Computed values

- CSnV₂ MAX phase: LDA (remark: doubtful: it includes the strain energy of another functional's geometry) formation energy -0.42 eV/atom
- C₁₈H₁₈O₄S₂ [C2]: r²SCAN+rVV10 conduction-band effective mass 3.10 m0
- Cs2CeBi2S6 [C2/m]: r²SCAN+rVV10 electron effective mass for density of states calculations 33 m0, electron effective density of states (Nc) at room temperature 4.6e+21 cm^-3, energy offset of the second conduction band from the first 0.13 eV, hole mass 1.2 m0, m_dh* 1.3 m0, N_v at room temperature 3.9e+19 cm^-3
- Se₂Te₄Zr₃ [P3̄m1], Bi-on-Se substitution, substituted fraction x = 1/8: MACE-MPA-0 (machine-learned potential) (remark: doubtful: it includes the strain energy of another functional's geometry) energy of substitution 2.19 eV
- TaNbC2 [R-3m], spin-orbit: if heavy: Eliashberg theory (on r²SCAN's linear response, with PBEsol's spin-orbit correction) superconducting critical temperature T_c from the isotropic Eliashberg equations 12.8 K, superconducting transition temperature from anisotropic Eliashberg theory in r2SCAN, including any correction for spin-orbit coupling 13.2 K, electron-phonon coupling constant λ 0.93, r2SCAN logarithmically averaged phonon energy ħω_log, with the spin-orbit coupling correction if any 22.9 meV, linear specific heat coefficient γ_el (r2SCAN, incl. any SOC correction) 5.80 mJ/(mol K²), clean-limit London penetration depth (r2SCAN, with any spin-orbit correction) 38 nm
- AgGa₂Yb [Pnma]: r²SCAN absorption cross section per unit volume of a small sphere in water from 400 to 700 nm 11 μm²/μm³, absorption cross section per unit volume of a small sphere in water from 700 to 1350 nm 5.0 μm²/μm³
- Se₄TaTi [P2/m]: r²SCAN+rVV10 N(E_F) 0.37 per eV per atom
- amorphous Co56B31W13: r²SCAN (remark: a learned potential made the glass) harmonic c_V at 100 K 0.165 J g⁻¹ K⁻¹, harmonic c_V at 150 K 0.237 J g⁻¹ K⁻¹, harmonic c_V at 200 K 0.284 J g⁻¹ K⁻¹, harmonic c_V at 250 K 0.317 J g⁻¹ K⁻¹, harmonic c_V at room temperature 0.339 J g⁻¹ K⁻¹, harmonic c_V at 400 K 0.367 J g⁻¹ K⁻¹
- AuTaZr₂ [Pmmm]: r²SCAN orbital-resolved DOS at E_F for Zr 4d (eV⁻¹ per Zr atom) 0.82, orbital-resolved DOS at E_F for Ta 5d (eV⁻¹ per Ta atom) 0.86, orbital-resolved DOS at E_F for Au 5d (eV⁻¹ per Au atom) 0.12
- La3AgSiS7 [P63], S vacancy, site 6c at 0.12 0.59 0.77, in the growth that favours it most: r²SCAN with HSE06 band edges (remark: further charges may be stable) formation energy in the +2 charge state with the Fermi level at the valence band maximum -1.56 eV, formation energy in the +1 charge state with the Fermi level at the valence band maximum 0.32 eV, formation energy in the 0 charge state with the Fermi level at the valence band maximum 1.57 eV
- Sr2AgPtO6 [P21/c], at 300 K: r²SCAN upper cut-off frequency enclosing 50% of the integrated spectral thermal conductivity κ(ω) 52 cm-1, upper cut-off frequency enclosing 90% of the integrated spectral thermal conductivity κ(ω) 146 cm-1
- Ag₃S₄Si [I4̄2m]: r²SCAN hyperbolic bandwidth 0.00 eV, interband ε_2 averaged over 800–2500 nm 7.0
- AlLa₃S₆ [R3]: PET-MAD-S 1.6 (machine-learned potential) shear modulus (VRH average) 23.30 GPa, E_Hill 62.38 GPa, highest zone-center phonon frequency of the computed cell 345.0 cm-1, mixing energy relative to La₂S₃ and Al₂S₃ in the R3̄c structure 57.91 meV/atom, ν_VRH 0.339, longitudinal wave speed c_L in a polycrystal 4.803 km/s
- Mg3ZnTe4 [I-42m], neutral Te vacancy, Te-rich: HSE06 ΔE_f 3.78 eV
- Cu3Au-type HfIr₃, shear strain of +0.75% between the [001] and [110] directions: HISS softest optical mode frequency at q = 0 (negative if unstable) 148.6 cm-1
- trigonal FOY, missing F atom, growth conditions most conducive to defect formation: r²SCAN with HSE06 band edges (remark: further charges may be stable) formation energy in the +1 charge state with the Fermi level at the valence band maximum -4.70 eV, formation energy in the -1 charge state with the Fermi level at the valence band maximum 6.13 eV
- ZnGaF5 [Immm], +3% uniaxial strain along [100], other dimensions held: HSE06 (remark: doubtful: two programs disagree under PBEsol) E_strained − E_unstrained 6.451 meV/atom
- Ho2O2(SO4) [C2/c], at 300 K: r²SCAN a-axis lattice thermal conductivity 2.5 W m⁻¹ K⁻¹, lattice thermal conductivity along the b axis 5.2 W m⁻¹ K⁻¹, lattice part of the thermal conductivity along c 4.6 W m⁻¹ K⁻¹
- C₁₄H₂₈MnN₂O₁₂S₂ [P1̄]: r²SCAN+rVV10 paramagnetic Curie temperature θ_p -0.61 K
- tetragonal OSn [P4/nmm], migration of the N_O–v_O pair, singly positive: r²SCAN E_mig within the (0 0 1) plane 1.16 eV, max. E_TS over solute jumps 1.16 eV
- Mg₂PRb₂Sb [P4mm]: PBEsol hole conductivity effective mass (directional harmonic mean) 0.529 m0, shear modulus (VRH average) 16.38 GPa, E_Hill 40.06 GPa, elastic stiffness constant C11 60.30 GPa, elastic stiffness constant C12 7.81 GPa
- Ga₃Hf₃V₂ [P6₃/mcm]: r²SCAN nearest-neighbour spacing d(V–V) 2.64 angstrom, nearest-neighbour bond length d(V–Ga) 2.71 angstrom, nearest-neighbour bond length d(Hf–Ga) 2.72 angstrom
- Zr₂Ni(110) deposited on RuP₂(010): r²SCAN+rVV10 shortest distance across the interface 2.55 angstrom, interface dipole potential step ΔV -1.71 eV
- orthorhombic CdCu₂GeS₄: r²SCAN cell volume per atom 19.8 Å3/atom; vs observed: volume 19.85 Å³/atom (diffraction)
- Ba2NdFe3O9 [P-3c1]: r²SCAN+U modulus of rigidity 89 GPa, E-modulus 225 GPa
- O₄Pb₃ [P4₂/mbc], (110) surface plane, Pb-terminated, with O beneath: r²SCAN isotropic part of the surface stress tensor (positive for tension) 0.1 N/m
- GaSr₃Zn₃ [C2/m]: r²SCAN average Bader volume of Sr 22.9 Å^3, average Bader volume of Zn 32.5 Å^3, average Bader volume of Ga 28.9 Å^3
- CaO₁₂P₃V₂ [C2]: r²SCAN+U root-mean-square displacement of calcium atoms along a at 298 K 0.119 angstrom, √⟨u_b²⟩ of Ca at 298 K 0.117 angstrom, rms displacement of Ca along c at 298 K 0.089 angstrom, root-mean-square displacement of vanadium atoms along a at 298 K 0.071 angstrom, √⟨u_b²⟩ of V at 298 K 0.072 angstrom, rms displacement of V along c at 298 K 0.064 angstrom
- Cu₃O₄P [P4̄3m]: r²SCAN average Bader volume of Cu 13.0 Å^3, average Bader volume of P 2.8 Å^3, average Bader volume of O 11.9 Å^3
- CCe₄S₃ [P2/c]: r²SCAN cell volume per atom 23.3 Å3/atom
- Nd2O2(O2) [C2/m], at 300 K: r²SCAN a-axis lattice thermal conductivity 12 W m⁻¹ K⁻¹, lattice thermal conductivity along the b axis 12 W m⁻¹ K⁻¹, lattice part of the thermal conductivity along c 8.9 W m⁻¹ K⁻¹
- zinc-blende SeZn [F4̄3m], -1.5% axial strain in the [111] direction: DSH calculated band-gap energy 2.80 eV; vs observed: unstrained SeZn (zincblende, F-43m): band gap 2.82 eV (direct)